{"compound": "Zr₃PdC", "space_group": "Cmcm", "method": "DFT (r2SCAN)", "intraband plasma frequency [eV]": 2.71, "Fermi velocity vF (rms) [×10⁵ m/s]": 3.19, "ρ·λ [×10⁻¹⁶ Ω m²]": 22.9, "smallest intraband plasma frequency [eV]": 2.19, "highest plasma frequency ωp in any direction [eV]": 3.28, "ρλ product along the best axis [×10⁻¹⁶ Ω m²]": 16.2}
{"compound": "hexagonal AlN (10-10) on top of tetragonal Ca₂ZnN₂ (001), lattice match 3", "method": "r²SCAN+rVV10 with HSE06 band edges", "barrier height for holes going from AlN to Ca₂ZnN₂ [eV]": -1.23, "barrier height for electrons going from Ca₂ZnN₂ to AlN [eV]": 2.81}
{"compound": "(001)-oriented ScTi₉N₉ surface", "space_group": "P-1", "system": "outermost layer half a plane of N, subsurface 2 Ti", "method": "DFT (r2SCAN)", "surface formation energy [J/m^2]": 2.44}
{"compound": "amorphous Si68P20K12 oxide", "method": "r²SCAN+rVV10", "remark": "a learned potential made the glass", "density (d) [g/cm^3]": 2.316, "elastic modulus [GPa]": 46.782, "average cation coordination number": 4.383, "average bond length d_avg [Å]": 1.860, "formation energy E_f [eV/atom]": -2.783}
{"compound": "MnPS3", "space_group": "C2/m", "system": "on the r2SCAN+rVV10 structure", "method": "G0W0@r²SCAN", "calculated lowest direct bandgap [eV]": 3.19, "experiment": "optical gap = 3.0 eV (monoclinic)"}
{"compound": "Ba₂HfTcO₆", "space_group": "Fm-3m", "method": "DFT (r2SCAN)", "calculated lowest direct bandgap [eV]": 1.39, "calculated Eg (with SOC) [eV]": 1.05}
{"compound": "RbGdBeF₆", "space_group": "P2₁/m", "method": "hybrid DFT (HSE06)", "calculated lowest direct bandgap [eV]": 9.73}
{"compound": "AlIn3Ga4P6Sb2", "space_group": "Pm", "method": "PET-OMat-S (machine-learned potential)", "polycrystalline P-wave velocity [km s⁻¹]": 4.794, "shear sound speed (polycrystalline) [km s⁻¹]": 2.703, "Debye characteristic temperature from elastic data [K]": 305.8}
{"compound": "BaZnInSn₂", "space_group": "I-4m2", "method": "DFT (r2SCAN)", "ρλ along the worst axis [×10⁻¹⁶ Ω m²]": 84.1}
{"compound": "Sr₃Ag₈Zn₃", "space_group": "C2/m", "method": "DFT (r2SCAN)", "formation energy [eV/atom]": -0.21}
{"compound": "Ga₂SnI₈", "space_group": "C2/m", "method": "r²SCAN+rVV10", "average volume per atom [Å^3/atom]": 43.5}
{"compound": "K₅Cu₃O₄", "space_group": "Cmcm", "method": "r²SCAN+U", "average volume per atom [Å^3/atom]": 21.7}
{"compound": "CaLaCuSe₂S", "space_group": "Cmcm", "system": "mobile holes (h⁺)", "method": "r²SCAN + SOC", "Seebeck coefficient S at T = 600 K and doping concentration 1e+18 cm⁻³ [μV K⁻¹]": 711, "Seebeck coefficient S at T = 600 K and doping concentration 1e+19 cm⁻³ [μV K⁻¹]": 513, "Seebeck coefficient S at T = 600 K and doping concentration 1e+20 cm⁻³ [μV K⁻¹]": 320, "Seebeck coefficient S at T = 600 K and doping concentration 1e+21 cm⁻³ [μV K⁻¹]": 151}
{"compound": "amorphous Ge23Si5Te62Se10", "method": "r²SCAN+rVV10", "remark": "a learned potential made the glass", "optical dielectric constant": 12.8, "static dielectric constant ε0": 19.8}
{"compound": "LuRh₄B₄", "space_group": "I4₁/acd", "method": "DFT (r2SCAN)", "unscreened Drude ħω_p [eV]": 2.35, "lowest principal unscreened plasma frequency [eV]": 2.25, "ħω of the lowest plasmon [eV]": 21.51, "solar energy absorption of an opaque layer [%]": 44, "daylight transmittance of a 10 nm film [%]": 21, "spectral extent of optical hyperbolicity [eV]": 0.00}
{"compound": "Rb₄U₃NpO₁₂", "space_group": "Im-3m", "method": "r²SCAN+U", "total magnetic moment per atom [Bohr magnetons per atom]": 0.00}
{"compound": "FeNbSe₃", "space_group": "P2₁/m", "method": "r²SCAN+rVV10", "minimum Fe–Se interatomic distance [Å]": 2.35, "minimum Nb–Se interatomic distance [Å]": 2.58}
{"compound": "Ge₃Sb₂O₉", "space_group": "P6₃/m", "system": "V_{O}", "method": "DD-RSH-CAM", "remark": "From another starting structure this defect rearranged the whole cell, so a lower form exists, its energies are upper limits, and its levels may be wrong", "trap level Et − Ev (0/-1) [eV]": 4.80, "trap depth Ec − Et (0/-1) [eV]": 1.04, "trap level Et − Ev (-1/-2) [eV]": 4.97, "trap depth Ec − Et (-1/-2) [eV]": 0.87}
{"compound": "Ba₂RuCuGa₆", "space_group": "R-3m", "method": "DFT (r2SCAN)", "⟨V_Bader⟩(Ba) [Å³]": 27.5, "⟨V_Bader⟩(Ru) [Å³]": 22.0, "⟨V_Bader⟩(Cu) [Å³]": 18.6, "⟨V_Bader⟩(Ga) [Å³]": 20.7}
{"compound": "ordered Mg₀.₅Cd₀.₅Se", "space_group": "P3m1", "method": "DFT (r2SCAN)", "temperature derivative of the energy gap at 300 K [meV/K]": -0.59, "ΔEg(ZPR) [meV]": -96, "total bandgap shift (zero-point + thermal) at 300 K [meV]": -228, "change in band gap from 0 to 300 K [meV]": -132, "isotropic average of the electronic dielectric tensor": 5.20}
{"compound": "BaAgSeF", "space_group": "P4/nmm", "system": "free carriers (electrons)", "method": "r²SCAN + SOC", "Seebeck coefficient S at T = 600 K and doping concentration 1e+18 cm⁻³ [μV K⁻¹]": -449, "Seebeck coefficient S at T = 600 K and doping concentration 1e+19 cm⁻³ [μV K⁻¹]": -256, "Seebeck coefficient S at T = 600 K and doping concentration 1e+20 cm⁻³ [μV K⁻¹]": -97}
{"compound": "Zr3Zn2In", "space_group": "P4/mmm", "method": "DFT (r2SCAN)", "ε″ (interband, 3 eV)": 15, "ε″ (interband, 5 eV)": 9.1}
{"compound": "Ni5Pt6Zn", "space_group": "Immm", "method": "DFT (r2SCAN)", "total magnetic moment per atom [Bohr magnetons per atom]": 0.54}
{"compound": "PbCl4", "space_group": "C2/c", "method": "r²SCAN+rVV10 shifted to the HSE06 gap", "photon energy at which the direct absorption coefficient reaches 1 μm⁻¹ [eV]": 2.94, "calculated E_onset − Eg [eV]": 0.01, "photon energy at which the direct absorption coefficient reaches 10 μm⁻¹ [eV]": 3.19, "optical absorption coefficient for vertical transitions at a wavelength of 589 nm [per μm]": 0.00, "ideal solar cell efficiency for a 0.5 μm thick absorber with direct absorption only [%]": 5.2}
{"compound": "alpha-BaZn₂As₂", "method": "r²SCAN+rVV10", "average volume per atom [Å^3/atom]": 22.8, "experiment": "volume = 23.19 Å³/atom (diffraction)"}
{"compound": "CuMg14FeO16", "space_group": "P4/mmm", "method": "hybrid DFT (HSE06)", "calculated bandgap Eg for a single spin orientation [eV]": 4.70}
{"compound": "LiYSiO₄", "space_group": "P2₁/c", "method": "r²SCAN + SOC", "spin splitting of the valence band [meV]": 0.00, "k-linear spin-splitting coefficient of the valence band [eV Å]": 0.00, "spin-orbit-induced spin splitting in the conduction band [meV]": 0.00, "CB spin-splitting coefficient α [eV Å]": 0.00}
{"compound": "Y5Se6", "space_group": "C2/m", "method": "DFT (r2SCAN)", "G [GPa]": 41, "Young's modulus E [GPa]": 102}
{"compound": "La₂PdAg₂", "space_group": "Amm2", "method": "DFT (r2SCAN)", "ρλ along the worst axis [×10⁻¹⁶ Ω m²]": 25.4}
{"compound": "AuGa2 on CdS(0001)", "method": "r²SCAN with HSE06 band edges", "remark": "this method failed a lab check: a barrier's change between two contacts on one III–V crystal; this method failed a lab check: a barrier's change between two nitrides or other such compounds on Si or Ge", "electron Schottky barrier [eV]": 0.0291, "hole Schottky barrier [eV]": 2.13}
{"compound": "LiYSe₂", "space_group": "R-3m", "system": "mobile holes (h⁺)", "method": "HSE06 + SOC", "largest ratio of power factor to scattering time at 300 K with a thermopower of at least 100 μV/K in magnitude [×10¹⁰ W/(m K² s)]": 6.7}
{"compound": "(010)-oriented Mn₂SnS₄ surface", "space_group": "Cmmm", "system": "outermost layer Mn₂S₂, subsurface SnS₂ and, on the other side, outermost layer SnS₂, subsurface Mn₂S₂", "method": "DFT (r2SCAN)", "average surface energy of the two slab faces [J/m^2]": 0.42, "mean direction-averaged surface stress (tensile positive) [N/m]": 1.2}